First-principles data

crystal, space group, case, experiment, theory, remark, result
MoNW, "I4₁md, No. 109", -, -, r2SCAN, -, formation energy from the elements -0.22 eV/atom
Co₄Ge₂Y, "P4₂/mnm, No. 136", "double counting: fixed, kelvin: 600", -, PBEsol+DMFT at 600 K with a fixed double counting, -, magnetic-ion contribution to the states at the poorer edge of the DMFT gap (0 if there is no gap or a wide band sets it) 0.0 %
Au2S3, Fdd2, "(010) surface, 10.6 Å film", -, HSE06, "doubtful: the step to a band edge, which was taken from another method's bands, may not hold here", surface ionization potential (IP) 5.77 eV
Li₂O, "Fm3̄m, No. 225", at 2 GPa, Li2O (Fm-3m) at ambient pressure: band gap 8.0 eV (single crystal), HSE06, -, calculated energy band gap 6.65 eV
AgIr₃, "Pm3̄m, No. 221", -, -, LDA, -, calculated energy band gap 0.00 eV
N₂SiZn, "R3̄m, No. 166", -, -, PET-OMAD-S (machine-learned potential), -, lowest zone-center optical phonon frequency (negative if imaginary) 93.69 cm⁻¹
Mn3O4, I41/amd, "double counting: following, kelvin: 600", -, "PBEsol+DMFT at 600 K, paramagnetic", -, paramagnetic bandgap Eg calculated with DMFT 2.1 eV; largest PM-state long-lived site magnetic moment along one axis calculated with DMFT 4.8 Bohr magnetons; maximum instantaneous local moment along a single axis (DMFT) 4.83 Bohr magnetons
Cl₃MnTl, "Pnma, No. 62", -, -, r2SCAN+U+rVV10, -, calculated min. direct gap 4.50 eV
B₂LiNaO₄, "I4̄, No. 82", -, -, PBE+D3(BJ), doubtful: the cell isn't fully relaxed, reciprocal of the direction-averaged inverse hole effective mass 3.291 m_0
CdCl₄CsTl, "P2₁/m, No. 11", -, -, r2SCAN+rVV10, -, density ρ 4.40 g cm⁻³; energy relative to competing phases 79 meV/atom; E_coh per atom 2.99 eV/atom
CrN₂Ti, "P3m1, No. 156", -, -, PBE, -, volume 11.5 A^3/atom
irarsite (AsIrS), "P2₁3, No. 198", -, -, PBE, -, magnetic moment per atom 0.00 Bohr magnetons per atom
Mo₂Nb, "P3̄m1, No. 164", -, -, PBEsol, -, lowest zone-center optical phonon frequency (negative if imaginary) 204.1 cm⁻¹; basal-plane ρe-ph at room temperature 4.275 μΩ cm; ρph(300 K) along c 4.170 μΩ cm; electron-phonon interaction constant lambda 0.275; 300 K electron mean free path 17.32 nm
Ga₂HgTe₄, "C2/m, No. 12", -, -, r2SCAN+rVV10, -, calculated energy band gap 0.49 eV
ceria (CeO₂), "Fm3̄m, No. 225", at 5 GPa, -, PBEsol, -, lowest zone-center optical phonon frequency (negative if imaginary) 299.7 cm⁻¹
B₁₁CCsRb, "P4mm, No. 99", -, -, r2SCAN, -, magnetic moment per atom 0.00 Bohr magnetons per atom
SnSi5, I-4m2, -, -, PBEsol, -, formation energy from the elements 0.09 eV/atom
BaPPt₃, "I4mm, No. 107", -, -, PBEsol, -, density ρ 13.28 g cm⁻³; total DOS at the Fermi energy 0.85 per eV per atom
B1 CaSe, -, (001) in-plane biaxial strain of -1%, "unstrained CaSe (Fm-3m): highest zone-centre phonon 168 cm⁻¹ (single crystal, infrared reflection)", PBEsol, without LO-TO splitting, ω_max(Γ) 195 cm⁻¹
Al₂IrNb, "P4/mmm, No. 123", -, -, r2SCAN, -, ΘD (elastic) 391.0 K
Mn₇O₁₂Th, "Pm, No. 6", -, -, r2SCAN, -, max. atomic moment 4.20 Bohr magnetons; μ_0M_s 0.50 T; magnitude of the spin polarisation of the Fermi-level density of states 100 %; energy of the lowest non-ferromagnetic order relative to the ferromagnetic state -28 meV per magnetic atom
TaMoN2, P-6m2, -, -, PET-OMAD-S (machine-learned potential), -, volume 10.2 A^3/atom
AlNi, "C2/m, No. 12", -, "AlNi (CsCl structure, Pm-3m): band gap 0 eV (metallic, no gap)", PBEsol, -, calculated energy band gap 0.00 eV
hcp Ru, P63/mmc, at 3 GPa, "Ru (P63/mmc) at ambient pressure: shear modulus 190.9 GPa (single crystal, 295 K), Young's modulus 411.88 GPa; Ru (hcp, P63/mmc) at ambient pressure: C12 188 GPa (300 K), C13 168.2 GPa (single crystal, 298 K), C33 624.2 GPa (single crystal, 298 K, adiabatic); Ru (hexagonal, P63/mmc) at ambient pressure: C11 576.3 GPa (single crystal, 293 K, ultrasonic)", PET-OMAD-S (machine-learned potential), -, VRH shear modulus G 197.8 GPa; Young's modulus (Voigt–Reuss–Hill average) 496.6 GPa; C11 602.1 GPa; C12 183.0 GPa; C13 204.6 GPa; C33 659.2 GPa